Calculated properties

## orthorhombic ordered Sn0.5Si0.125Ge0.375 [Pmm2, #25], strained +6.75% in shear between [001] and [100]
PBEsol results
calculated bandgap energy: 0.00 eV

## triclinic cobalt nickel boride Co5Ni7B4 [P1, #1]
PBEsol results
calculated bandgap energy: 0.00 eV

## TaWSe2Te2 [P3m1], -0.5% biaxial strain in the (0001) plane
HSE06 results
calculated bandgap energy: 0.00 eV

## triclinic GaTe3Cl4 [P1, #1], start: HSE06
GW (G0W0 from HSE06) results
calculated bandgap energy: 2.70 eV

## monoclinic C11H10O2 [P21, #4]
HSE06 results
calculated bandgap energy: 3.34 eV

## delafossite CuGaO2
HSE06 results
calculated bandgap energy: 2.50 eV
measured: band gap = 2.55 eV (powder, optical absorption)

## monoclinic ordered Cs0.75Rb0.25PbI3 [Pm, #6]
r2SCAN results
calculated bandgap energy: 2.87 eV

## monoclinic ordered HfSe1.2Te0.8 [Cm, #8], 2D sheet, layer number N = 1
HSE12s results
calculated bandgap energy: 0.48 eV